First-principles data

Formula & Space group & Case & Theory & Remark & Result & experiment \\
\hline
orthorhombic KBiSO$_4$Cl$_2$ & P2$_1$2$_1$2$_1$, no. 19 & - & r²SCAN shifted to the HSE06 gap + SOC & - & onset of direct absorption at 1 per μm 4.41 eV; computed onset above band gap 0.10 eV; onset of direct absorption at 10 per μm 4.47 eV; direct absorption at 589 nm 0.00 per μm; efficiency of an ideal solar cell 0.5 μm thick by direct absorption 0.0 % & - \\
monoclinic ordered Mg$_{0.125}$Zn$_{0.875}$O & Cm, no. 8 & oxygen interstitial & r²SCAN with HSE06 band edges & further charges may be stable & emission width at 300 K (electron capture at charge +1) 0.58 eV & - \\
HfZrCoNi & Amm2 & - & HSE06 & doubtful: it includes the strain energy of another functional's geometry & formation energy -0.27 eV per atom & - \\
BiSb3Se6 & P21/m & self-trapped electron & r²SCAN+rVV10 & no self-trapped carrier was found & trapping energy 0.00 eV & - \\
monoclinic La$_6$Ge$_2$SbSe$_3$ & C2/m, no. 12 & - & r²SCAN+rVV10 & - & plasma frequency 2.61 eV; rms Fermi velocity 5.84 ×10⁵ m/s; resistivity times mean free path 42.9 ×10⁻¹⁶ Ω m²; lowest plasma frequency 2.32 eV; highest plasma frequency 2.81 eV; resistivity times mean free path along best axis 37.5 ×10⁻¹⁶ Ω m² & - \\
monoclinic VScAsSe$_2$ & P2/m, no. 10 & - & r²SCAN+rVV10 & - & density 5.18 g/cm³; energy above competing phases 76 meV/atom; cohesive energy 4.79 eV/atom; states at Fermi level 0.24 per eV per atom & - \\
tetragonal InCuSiS$_4$ & I$\bar{4}$, no. 82 & silicon monovacancy & HSE06 & further charges may be stable & transition level above valence band (+2/0) 0.39 eV; transition level below conduction band (+2/0) 2.33 eV; transition level above valence band (0/-2) 1.97 eV; transition level below conduction band (0/-2) 0.75 eV & - \\
orthorhombic LaPS & Pnma, no. 62 & - & HSE06 & - & computed band gap 0.76 eV & - \\
GdUTe6 & Amm2 & - & r²SCAN+rVV10 & - & site moments (U) 2.56 μB & - \\
orthorhombic In$_2$AuLa$_5$ & Pbam, no. 55 & - & r²SCAN & - & plasma frequency 1.78 eV; rms Fermi velocity 1.87 ×10⁵ m/s; resistivity times mean free path 32.0 ×10⁻¹⁶ Ω m²; lowest plasma frequency 1.59 eV; highest plasma frequency 1.93 eV; resistivity times mean free path along best axis 27.5 ×10⁻¹⁶ Ω m² & - \\
triclinic C$_8$H$_{24}$Cl$_2$CuN$_4$O$_8$ & P$\bar{1}$, no. 2 & - & r²SCAN+rVV10 & - & hole mass (at 16° from [011]) 11 m_e & - \\
tetragonal ordered CaGa$_{0.5}$Al$_{0.5}$ & P4/mmm, no. 123 & - & r²SCAN & - & width of hyperbolic range 0.00 eV; mean interband ε2 from 800 to 2500 nm 11 & - \\
orthorhombic AlNaK$_2$As$_2$ & Ibam, no. 72 & - & r²SCAN+rVV10 & - & elastic constant (C11) 46.2 GPa; elastic constant (C12) 16.9 GPa; elastic constant (C13) 10.3 GPa; elastic constant (C22) 46.2 GPa; elastic constant (C23) 17.7 GPa; elastic constant (C33) 62.4 GPa & - \\
orthorhombic Mo$_2$N & Pmmn, no. 59 & - & r²SCAN & - & states at the Fermi level 0.33 per eV per atom & - \\
rhombohedral LaCaPTe & R3m, no. 160 & - & r²SCAN+rVV10 & - & distance to the next valence band 0.00 eV & - \\
trigonal PuCaKCl$_6$ & P$\bar{3}$1c, no. 163 & - & r²SCAN+rVV10 & - & formation energy -2.54 eV per atom & - \\
diamond cubic Si & Fd-3m & Sn on Si's site next to interstitial Cl & HSE06 & Sn_Si–Cl_i(+1) is lower with its parts further apart & binding energy (positive if they attract) (Fermi level at the valence band's top) -0.12 eV; binding energy (positive if they attract) (Fermi level at mid-gap) -0.12 eV & - \\
monoclinic ordered SiTe$_{1.5}$S$_{0.5}$ & Cm, no. 8 & - & r²SCAN+rVV10 & elastically unstable & elastic constant (C11) 24.3 GPa; elastic constant (C12) 6.5 GPa; elastic constant (C13) 0.8 GPa; elastic constant (C22) 77.2 GPa; elastic constant (C23) -1.0 GPa; elastic constant (C33) 19.7 GPa & - \\
trigonal ordered Ba$_{0.5}$Sr$_{0.5}$PdP & P$\bar{3}$m1, no. 164 & - & r²SCAN & - & reflectance (450 nm) 44 %; reflectance (550 nm) 36 %; reflectance (633 nm) 50 %; reflectance (650 nm) 51 % & - \\
orthorhombic CuCaO$_2$ & Cmmm, no. 65 & +1.5% biaxial strain in the (010) plane & r²SCAN & - & density of states within about 0.2 eV of the Fermi level 0.273 states/eV per atom; energy relative to the unstrained cell 4.622 meV/atom; mean in-plane stress, positive in tension 4.119 GPa & - \\
trigonal InBaLiF$_6$ & P$\bar{3}$1c, no. 163 & - & r²SCAN & - & quadrupole coupling size (Ba) 39.0 MHz; highest NQR line (Ba) 19.5 MHz; field gradient Vzz (In) 1.42 ×10²¹ V/m²; field gradient's asymmetry (In) 0.00; quadrupole coupling size (In) 26.6 MHz; highest NQR line (In) 4.43 MHz & - \\
orthorhombic PdMnAgO$_4$ & Imma, no. 74 & - & r²SCAN+U & - & nearest neighbours (Mn–O) 1.97 Å; nearest neighbours (Pd–O) 2.03 Å; nearest neighbours (Ag–O) 2.21 Å & - \\
rhombohedral ZrBrCl & R3m, no. 160 & 2D sheet, 4 layers & BEEF-vdW & - & cleavage energy 0.23 J/m² & - \\
hexagonal Ni$_{12}$Mg$_2$P$_7$ & P$\bar{6}$, no. 174 & - & r²SCAN & - & formation energy -0.58 eV per atom & - \\
monoclinic ScLi$_3$Br$_6$ & C2, no. 5 & - & r²SCAN+rVV10 & - & electrons per atom (filled shells, Sc 3d) 1.5; electrons per atom (filled shells, Br 4p) 5.6; band centre from the valence band top (filled shells, Br 4p) -1.42 eV & - \\
monoclinic CeCa$_2$Tl$_3$S$_6$ & C2/m, no. 12 & - & r²SCAN+rVV10 & - & nearest neighbours (Ce–S) 2.72 Å; nearest neighbours (Ca–S) 2.83 Å; nearest neighbours (Tl–S) 3.10 Å & - \\
La12Y3Sc & P4/mmm & - & r²SCAN & - & states at the Fermi level 0.87 per eV per atom & - \\
trigonal MoTa$_2$O$_6$ & P$\bar{3}$1m, no. 162 & - & PBEsol & - & density of states within about 0.2 eV of the Fermi level 0.426 states/eV per atom; spin polarisation near the Fermi level -30.77 %; largest spin moment on one atom 1.980 μB & - \\
tetragonal AuFeSc$_2$C & P4/mmm, no. 123 & - & r²SCAN & - & mean interband ε2 from 800 to 2500 nm 25 & - \\
hexagonal TiAlLa$_3$S$_7$ & P6$_3$, no. 173 & (11$\bar{2}$0) surface plane, terminated by La over LaS$_2$ & r²SCAN & - & computed gap at face 0.00 eV & - \\
BaCa4Te5 & C2/m & - & r²SCAN+rVV10 & - & rms displacement at 298 K (Te, a) 0.103 Å; rms displacement at 298 K (Te, b) 0.104 Å; rms displacement at 298 K (Te, c) 0.103 Å & - \\
SrGeO3 & P21/c & - & r²SCAN + SOC & - & r2SCAN gap with the coupling 4.09 eV & SrGeO3 (cubic perovskite, Pm-3m): band gap 2.7 eV \\